Computed values

Q: What does HISS give for InTiHf in P4/nmm, tetragonal?
A: The lowest q = 0 optical phonon frequency ν_opt (minus sign if imaginary) is -78.56 cm^-1.

Q: What does r²SCAN+U give for MnBaF6 in R-3, rhombohedral?
A: The conduction-band effective mass is 4.90 m_e.

Task: estimate the r²SCAN with hybrid band edges result for the 4H-SiC–a-ZrO1.22N0.52 interface (remark: a learned potential made the glass; this method failed a lab check: barrier for electrons).
Answer: Ec(insulator) - Ec(semiconductor) -0.39 eV

Task: estimate the DFT-r2SCAN result for NbBi2CaO8 in Cmmm, orthorhombic.
Answer: density of electronic states at εF 0.15 per eV per atom

Q: What does DFT-r2SCAN give for Sn3PdIr2Sc3 in P-62m, hexagonal?
A: The phonon energy at which the cumulative resistivity at 77 K reaches 50% of its total is 8.5 meV.

Task: estimate the r²SCAN+rVV10 result for MgEuCsS3 in Cmcm, orthorhombic.
Answer: local magnetic moment on Eu 6.31 Bohr magnetons

Task: estimate the DFT-HSE06 result for holes in TmTlS2 in R-3m, rhombohedral.
Answer: thermoelectric power (TEP) at 300 K with doping of 1e+18 per cubic centimetre 371 μV K⁻¹, thermoelectric power (TEP) at 300 K with doping of 1e+19 per cubic centimetre 184 μV K⁻¹ and thermoelectric power (TEP) at 300 K with doping of 1e+20 per cubic centimetre 56 μV K⁻¹

Task: estimate the r²SCAN+rVV10 result for MnK2P2S7 in P-1, triclinic.
Answer: magnetic moment per atom 0.00 μB per atom

Q: What does r²SCAN+rVV10 give for non-crystalline aluminum silicon oxide (Si/(Al+Si) = 0.5) (remark: a learned potential made the glass)?
A: The average Born effective charge of Al is 2.72 e, the average Born effective charge of O is -1.68 e and the average Born effective charge of Si is 3.17 e.

Task: estimate the DFT-HSE06 result for Fe2C2N3H3F5 in C2/c, monoclinic.
Answer: calculated E_gap 0.51 eV

Q: What does SCAN+rVV10 give for Sn2GePb5 in Cmm2, orthorhombic?
A: The volume per atom is 36.2 A^3/atom.

Q: What does DFT-r2SCAN give for LaScB2O6 in R-3, rhombohedral?
A: The number of 2p electrons per boron atom in filled states is 1.0, the centre of gravity of the occupied B 2p states with respect to the top of the valence band is -4.09 eV, the number of 2p electrons per oxygen atom in filled states is 4.9 and the centre of gravity of the occupied O 2p states with respect to the top of the valence band is -2.41 eV.

Task: estimate the DFT-r2SCAN result for MgIr2O6 in P42/mnm.
Answer: plasma frequency 1.04 eV, √⟨v_F²⟩ 1.47 ×10⁵ m/s, bulk resistivity × electron mean free path 77.0 ×10⁻¹⁶ Ω m², lowest plasma frequency ωp 0.75 eV, maximum Drude plasma frequency 1.16 eV and ρ0λ along the best axis 69.8 ×10⁻¹⁶ Ω m²

Q: What does DFT-HSE06 give for Bi2ZnF12 in P-1?
A: The calculated E_gap is 4.30 eV.

Task: estimate the DFT-r2SCAN result for scheelite hafnium germanate (remark: without LO-TO splitting).
Answer: highest optical phonon frequency at Γ 800 cm^-1

Q: What does DFT-PBEsol give for La2SbS in Imma, orthorhombic?
A: The volume per atom is 29.1 A^3/atom.

Task: estimate the DFT-r2SCAN result for VZn2N3 in Cmc2_1, orthorhombic (for T = 600 K).
Answer: cubic anharmonicity of the forces at classical thermal amplitudes as a percentage of the harmonic term 23, percent of heat-carrying phonon scattering due to four-phonon processes 13 and off-diagonal contribution to lattice thermal conductivity in percent 3

Q: What does DFT-r2SCAN give for Pd on GaN(000-1)?
A: The interface energy is -0.14 J/m2.

Q: What does vdW-DF3-opt2 give for yttrium tetraboride (YB4) in P4/mbm, tetragonal?
A: The ΔEf is -0.63 eV/atom.
In experiments on YB4 (P4/mbm), the formation enthalpy is -261.7 kJ/mol (UB4 type, 298 K, reaction calorimetry with Pt).

Q: What does DFT-r2SCAN give for PdNi2As in Cmcm, orthorhombic?
A: The avg. Bader charge (Ni) is 0.13 e, the avg. Bader charge (Pd) is -0.13 e and the avg. Bader charge (As) is -0.12 e.

Q: What does r²SCAN+U give for Np2Cs5F12 in P-1, triclinic?
A: The spin polarisation of the current is 100 %.

Task: estimate the DFT-r2SCAN result for ZnCu2Hf2 in P4/mbm, tetragonal.
Answer: number of 5d electrons per hafnium atom in filled states 3.3, DOS-weighted average of E − EF over occupied Hf 5d states -2.22 eV, number of 3d electrons per copper atom in filled states 9.6, DOS-weighted average of E − EF over occupied Cu 3d states -3.88 eV, number of 3d electrons per zinc atom in filled states 9.9 and DOS-weighted average of E − EF over occupied Zn 3d states -7.04 eV

Q: What does r²SCAN with HSE06 band edges give for ZnO(10-10) contacted by TiGa3 (remark: this method failed its lab check)?
A: The electron Schottky barrier is -0.27 eV and the hole Schottky barrier is 2.77 eV.

Task: estimate the MS-B86bl result for HfPt2Se5Te in P3m1.
Answer: electronic density of states near the Fermi level (within about 0.2 eV) 0.123 states/eV per atom

Task: estimate the DFT-r2SCAN result for monazite-type bismuth orthophosphate in P2_1/c, monoclinic.
Answer: Pugh ratio (K/G) 2.21, longitudinal sound velocity 5.06 km/s, transverse sound velocity 2.69 km/s, Debye sound velocity vD 3.00 km/s, Debye temperature 386 K and minimum phonon thermal conductivity 1.1 W m-1 K-1

Q: What does DFT-r2SCAN give for BeLiSb in P4/nmm, tetragonal?
A: The volume per atom is 18.1 A^3/atom.
When BeLiSb (P63mc) is measured, the volume is 16.78 Å³/atom (diffraction).

Q: What does PET-MAD-S 1.6 (machine-learned potential) give for Fr2SbIBr4 in I4mm, tetragonal?
A: The elastic constant C44 is 9.38 GPa, the Voigt-Reuss-Hill Poisson ratio ν_VRH is 0.271, the longitudinal sound velocity vl (polycrystalline) is 2.035 km/s, the polycrystalline shear wave velocity is 1.140 km/s and the Debye temperature (elastic) is 107.5 K.

Task: estimate the DFT-r2SCAN result for RuNi8 in I4/mmm, tetragonal.
Answer: C11 397 GPa, C12 94.5 GPa, C13 174 GPa, C33 310 GPa, C44 147 GPa and C66 62.6 GPa

Task: estimate the DFT-r2SCAN result for ZrCr2Se4 in C2/m, monoclinic.
Answer: volume per atom 21.6 A^3/atom

Q: What does DFT-r2SCAN give for ScAgGeS3 in Pnma, orthorhombic?
A: The ΔEf is -0.98 eV/atom.

Task: estimate the DFT-r2SCAN result for IrRh5Zr2 in Pbam, orthorhombic.
Answer: electronic density of states N(EF) with SO coupling 0.78 per eV per atom and cohesive energy including spin-orbit coupling 6.23 eV/atom

Task: estimate the DFT-HSE06 result for Ba3SSe2 in P-3m1, trigonal (under biaxial strain of -1% in the (11-20) plane).
Answer: volume per atom 34.7 A^3/atom